First-principles data

- Y2NiB4O10 (space group P21/c): r2SCAN+U stiffness coefficient c44 134 GPa, stiffness coefficient c55 130 GPa, stiffness coefficient c66 114 GPa, stiffness coefficient c15 -1.2 GPa, stiffness coefficient c25 -4.5 GPa, stiffness coefficient c35 3.3 GPa
- orthorhombic Ag₅Pt₃Ni (space group Imm2): SevenNet-l3i5 (machine-learned potential) ΔHf 0.08 eV per atom
- cubic AlPtPdMg (space group F4̄3m): r2SCAN meta-GGA bulk modulus K 153 GPa
- hexagonal Zn₅Au (space group P6̄2m), -1% biaxial strain in the (0001) plane: BEEF-vdW theoretical E_gap 0.00 eV
- HoZr3Ir2 (space group Pmc21): r2SCAN meta-GGA crystallographic density Dx 10.74 g/cm^3, energy relative to the most stable decomposition products 14 meV/atom, electronic density of states at the Fermi level N(EF) 0.82 per eV per atom
- SrLa2O4 (space group Fd-3m), interstitial Sr, in the growth that favours it most: r2SCAN with HSE06 band edges (remark: further charges may be stable) charge-state +2 formation energy (EF at the VB maximum) -6.49 eV
- orthorhombic GaNiMo (space group Imma): r2SCAN meta-GGA minimum Ni–Ni interatomic distance 2.38 Å, dNN(Ni–Ga) 2.39 Å, dNN(Mo–Ga) 2.77 Å
- trigonal ordered MoSe₀.₅S₁.₅ (space group P3m1), negative charge carriers (e⁻): r2SCAN + SOC (remark: The undoped crystal's own electrons and holes change the coefficient by 10 μV/K or more up to 10¹⁹ per cm³ at 900 K, and the second set's often at heavier doping and lower temperature too. Those values hang on the gap, and on giving electrons and holes the same relaxation time. r2SCAN usually makes a gap too narrow. HSE06 gives these bands a gap of 1.16 eV) (PF/τ)_max (300 K, abs(S) ≥ 100 μV/K) 9.1 ×10¹⁰ W/(m K² s)
- cubic CoMnTe (space group F4̄3m), -3% uniaxial strain along [111]: HSE06 hybrid DFT net magnetization 1.34 μB per atom
- Sm(0001) [P6₃/mmc] on LiTaO₃(112̄0) [R3c]: r2SCAN+rVV10 d_min (film–substrate) 2.25 Å, interface dipole -1.07 eV
- MgInAlO4 (space group P4122): r2SCAN shifted to the HSE06 gap threshold energy for direct absorption of 1 per micrometer 4.17 eV, theoretical absorption onset relative to the band gap 0.01 eV, threshold energy for direct absorption of 10 per micrometer 4.68 eV, direct optical absorption coefficient α at λ = 589 nm 0.00 per μm, ideal PCE at 0.5 μm absorber thickness (direct transitions only) 0.0 %
- trigonal Cr₃GaS₆ (space group P3m1): r2SCAN meta-GGA Fermi-level density of states 0.063 per eV per atom
- YbRh2Si2 (space group I4/mmm): r2SCAN meta-GGA theoretical E_gap 0.00 eV; vs experimental value: band gap 0 eV (a metal, no gap)
- trigonal zinc sulfide (space group P3m1), at 300 K: r2SCAN meta-GGA third-order force as a percentage of the second-order force for classical thermal displacements 21, percent 4-phonon contribution to τ⁻¹ of heat-carrying phonons 17, percentage of κ_lat carried by phonon coherences 2
- ZnPt3O6 (space group Cmmm): r2SCAN meta-GGA static dielectric constant ε0 15.6
- SrLa2Pd2 (space group P4/mbm): r2SCAN meta-GGA average volume of strontium atoms by Bader partitioning 25.1 Å^3, average volume of lanthanum atoms by Bader partitioning 26.7 Å^3, average volume of palladium atoms by Bader partitioning 31.7 Å^3
- orthorhombic CoFeP₂ (space group Pmc2₁): r2SCAN meta-GGA normalized volume derivative of the magnetic moment, (V/M)(dM/dV) 5.91, bulk modulus of elasticity 206 GPa
- monoclinic lead zirconate (space group Cm), free holes: HSE06 + SOC thermoelectric power at 300 K and a carrier density of 1e+18 cm⁻³ 471 μV/K, thermoelectric power at 300 K and a carrier density of 1e+19 cm⁻³ 279 μV/K, thermoelectric power at 300 K and a carrier density of 1e+20 cm⁻³ 134 μV/K, thermoelectric power at 300 K and a carrier density of 1e+21 cm⁻³ 55 μV/K
- orthorhombic indium monosulfide: DD-RSH-CAM theoretical E_gap 1.56 eV; vs experimental value: band gap 1.9 eV (single crystal, 300 K, optical measurements)
- GeSbTe (space group Pnna), sheet, 1 layer: rev-vdW-DF2 cleavage energy 0.35 J/m²
- Sr2TeF2 (space group I4/mmm), Br on Te's site: HSE06 hybrid DFT (1+/0) charge transition level above the VBM 2.97 eV, (1+/0) charge transition level below the CBM 0.15 eV
- Ta₅As₄–diamond(110) interface: r2SCAN with HSE06 band edges (remark: this method failed its lab check) n-type barrier height 4.27 eV, p-type barrier height 1.03 eV
- orthorhombic Ir₂CaO₆ (space group Pnma): r2SCAN meta-GGA partial DOS of Ca 3d states at EF per eV and Ca atom 0.027, partial DOS of Ir 5d states at EF per eV and Ir atom 0.64, partial DOS of O 2p states at EF per eV and O atom 0.18
- tetragonal Zn₈Fe (space group I4/mmm): r2SCAN meta-GGA average volume of iron atoms by Bader partitioning 13.2 Å^3, average volume of zinc atoms by Bader partitioning 13.7 Å^3
- tetragonal PdLaGe₃ (space group I4mm): r2SCAN meta-GGA (remark: metallic, and in good metals electrons carry most of the heat) Pugh's ratio B/G 2.41, speed of longitudinal sound waves 4.44 km/s, transverse wave speed cT 2.30 km/s, Debye-averaged speed of sound 2.57 km/s, Debye temperature (ΘD) 281 K, κL,min 0.68 W m-1 K-1
- F-43m BN(110) on C2221 Y3TaO7(010): r2SCAN+rVV10 ideal work of separation 1.20 J/m², d_min (film–substrate) 1.40 Å, interface dipole 0.58 eV
- cubic Rb₃TeO₄F (space group P4̄3m): r2SCAN shifted to the HSE06 gap threshold energy for direct absorption of 10 per micrometer 5.92 eV, direct optical absorption coefficient α at λ = 589 nm 0.00 per μm, ideal PCE at 0.5 μm absorber thickness (direct transitions only) 0.0 %
- monoclinic Sc₂SrSi₃O₁₀ (space group P2₁/m): r2SCAN meta-GGA me* 26.00 m_0
- amorphous Si77H12N11 at 2.251 g/cm³: r2SCAN+rVV10 (remark: a learned potential made the glass) vibrational specific heat (harmonic, T = 500 K) 0.915 J/(g K), vibrational specific heat (harmonic, T = 600 K) 0.950 J/(g K)
- tetragonal SiSe₂O₆ (space group P4₂/m): the Bethe-Salpeter equation (on r2SCAN's bands) S1 exciton binding energy (BSE) 2.498 eV, energy separation from S1 to the first bright excitonic state 0.000 meV, offset above S1 of the lowest singlet exciton that is not optically dark 0.000 meV, total oscillator strength per unit volume of the lowest-energy bright exciton 0.48 per nm³, f_osc (first bright exciton, optimal polarization) 1.4 per nm³, ΔEST 647.0 meV
- Mn2(PO4)Cl (space group Pna21): r2SCAN+U average self-force constant of Mn 123 N/m, average self-force constant of P 1002 N/m, average self-force constant of O 329 N/m, average self-force constant of Cl 63 N/m
- orthorhombic Ru₂Mn (space group Cmcm), double counting: fixed, bands: pbesol, kelvin: 600: PBEsol+DMFT at 600 K with a fixed double counting magnetic-ion share of the DMFT DOS at the gap edge where that share is smaller (0 if gapless or if a wide band sets the gap) 0.00 %